Computed values

r²SCAN+rVV10 run on V₅S₈ (P312, no. 149) finished: vanadium 3d occupation number per atom = 3.9, V 3d-band center vs. E_F (occupied states) = -2.48 eV, sulfur 3p occupation number per atom = 4.5, S 3p-band center vs. E_F (occupied states) = -3.99 eV
MACE-MPA-0 (machine-learned potential) run on NiTiSrAs₂ (F222, no. 22) finished: bulk elastic modulus = 58 GPa
r²SCAN+D3(BJ)-ATM run on BiNaK₂ (P6₃/mmc, no. 194), biaxial ε_∥ = -1%, (0001) plane finished: V/N = 38 Å3/atom
r2SCAN run on CuMg₃Sr (Pm-3m, no. 221) finished: volume-normalized absorption cross section of a small nanosphere in water (400–700 nm) = 18 μm²/μm³, volume-normalized absorption cross section of a small nanosphere in water (700–1350 nm) = 6.4 μm²/μm³
r2SCAN run on Nb₂CaO₆ (C2/m, no. 12) finished: dE_g/dP = 0.7 meV/GPa, theoretical volumetric deformation potential of the energy gap = -0.07 eV, theoretical change in the smallest direct energy gap per unit volumetric strain = 0.00 eV, inverse volume compressibility = 98.8 GPa
r2SCAN run on GaAuCu₂(010) (Pmmn, no. 59), outermost layer half a plane of Cu, subsurface AuGa finished: WF = 4.6 eV
PBEsol run on TaLi₃O₄ (P-42₁m, no. 113) finished: V/N = 10 Å3/atom; vs lab value: TaLi3O4 (C2/c): volume = 9.43 Å³/atom (293 K, diffraction)
HSE06 with spin–orbit coupling run on AlGeTe3 (P-31m), electrons finished: Seebeck coefficient at 600 K and a carrier concentration of 1e+18 cm⁻³ = -642 μV K⁻¹, Seebeck coefficient at 600 K and a carrier concentration of 1e+19 cm⁻³ = -447 μV K⁻¹, Seebeck coefficient at 600 K and a carrier concentration of 1e+20 cm⁻³ = -265 μV K⁻¹, Seebeck coefficient at 600 K and a carrier concentration of 1e+21 cm⁻³ = -104 μV K⁻¹